- Mg₅PtIn in P4/mmm: r2SCAN meta-GGA volume 21.0 Å³/atom
- AgAlSSe in I2₁2₁2₁: optB88-vdW volume 23.1 Å³/atom
- LT-TiPtGe: HSEsol volume 17.0 Å³/atom
- Pb₄CdSe₂Te₃ in R3m: r2SCAN meta-GGA volume 31.2 Å³/atom
- ordered Sn₀.₁₂₅Ge₀.₁₂₅Si₀.₇₅ in Pm: GFN1-xTB (tight binding) volume 23.2 Å³/atom
- WO2F2 in Cc: r2SCAN+rVV10 volume 12.3 Å³/atom
- Co5Ga4Al in P4/mmm: r2SCAN+rVV10 volume 11.4 Å³/atom
- ordered In₀.₂₅Al₀.₇₅As₀.₂₅Sb₀.₇₅ in Pmm2: DFT (PBEsol) volume 28.8 Å³/atom
- Rb₂KFeOF₅ in I4mm: r2SCAN+U volume 17.0 Å³/atom
- Cu₂Sn in Fd3̄m: r2SCAN meta-GGA volume 15.3 Å³/atom
- ordered K₀.₅Li₁.₅TiF₆ in R3̄c: r2SCAN meta-GGA volume 15.5 Å³/atom
- wurtzite BAs, +1% equibiaxial strain in (101̄0): PET-OMat-S (machine-learned potential) volume 14.2 Å³/atom [expt.: unstrained BAs (F-43m): volume 13.63 Å³/atom (diffraction)]
- Ba₂SrAlSi₂ in Ibam: r2SCAN meta-GGA volume 32.6 Å³/atom
- TaAu4 in I4/m: HSE06 hybrid DFT volume 17.3 Å³/atom
- YCuOS in Pmmn: r2SCAN meta-GGA volume 17.1 Å³/atom
- Co2Mn0.75Zr0.25Sn in Fm-3m, random alloy: r2SCAN meta-GGA volume 13.7 Å³/atom
- Li₂BaTiO₄ in I4̄2m, uniaxial [001] strain of -0.75%: DFT (PBEsol) volume 13.0 Å³/atom
- W₂ReS₆ in Cm: rev-vdW-DF2 volume 17.7 Å³/atom
- LaTiClF₆ in P4/nmm: r2SCAN meta-GGA volume 15.7 Å³/atom
- Ag₃Te in Pm3̄m: TM volume 19.1 Å³/atom
- Ni₄GeS₄Se in R3m: DFT (PBEsol) volume 13.9 Å³/atom
- Sr₂Ir₃AuSb₄ in P4̄m2: r2SCAN meta-GGA volume 22.9 Å³/atom
- FeGe(OH)₆ in P1: r2SCAN meta-GGA volume 7.5 Å³/atom
- Na₂BeSiS₄ in I4̄: r2SCAN meta-GGA volume 20.0 Å³/atom